- Ba$_4$NaGe$_2$ON$_5$ (space group P$\bar{1}$, no. 2): r²SCAN atomic volume 19 Å³/atom
- In$_2$Zr$_6$N (space group Fm$\bar{3}$m, no. 225): r²SCAN atomic volume 20 Å³/atom
- SnCdCu$_2$S$_2$Te$_2$ (space group Fmm2, no. 42), under an applied pressure of 2 GPa: HSE06 atomic volume 25 Å³/atom
- RuSnNi$_2$O$_6$ (space group R$\bar{3}$m, no. 166): r2SCAN+U+rVV10 atomic volume 11 Å³/atom
- BaPbBO3Br (space group P3), -1.2% biaxial strain in the (0001) plane: r²SCAN atomic volume 23 Å³/atom
- Ni2VGa (space group Fm-3m): r2SCANh atomic volume 12 Å³/atom; vs experiment: volume 12.23 Å³/atom (diffraction)
- Hf3Ti3Te4Se2 (space group R32), 1 + 1 superlattice: PET-MAD-S 1.6 (machine-learned potential) atomic volume 21 Å³/atom
- InAg$_2$Ca (space group I4/mmm, no. 139): HISS atomic volume 22 Å³/atom